compound & space group & case & theory & G$_{Hill}$ [GPa] & Young's modulus (Voigt–Reuss–Hill average) [GPa] & elastic constant C$_{11}$ [GPa] & elastic constant C$_{12}$ [GPa] & elastic constant C$_{13}$ [GPa] & elastic constant C$_{33}$ [GPa] & observed \\
\hline
graphite (C) & P63/mmc & -0.5% biaxial strain in the (0001) plane & rev-vdW-DF2 & 116.8 & 284.5 & 1105 & 204.7 & -1.12 & 43.49 & unstrained C (P63/mmc): C33 = 36.5 GPa; unstrained C (graphite (hexagonal), P63/mmc): C12 = 180 GPa (single crystal); unstrained C (graphite, P63/mmc): shear modulus = 9.7 GPa (polycrystal, 298 K, isotropic graphite, extrapolated to zero porosity), Young's modulus = 1000 GPa (single crystal, whisker, tensile modulus along whisker axis), C11 = 1060 GPa (single crystal, 293 K), C13 = 15 GPa (298 K, highly ordered pyrolytic graphite, in air) \\
AlB2N2P & P3m1 & - & MACE-MPA-0 (machine-learned potential) & 74.24 & 198.9 & 275.4 & 186.6 & 124.5 & 457.4 & - \\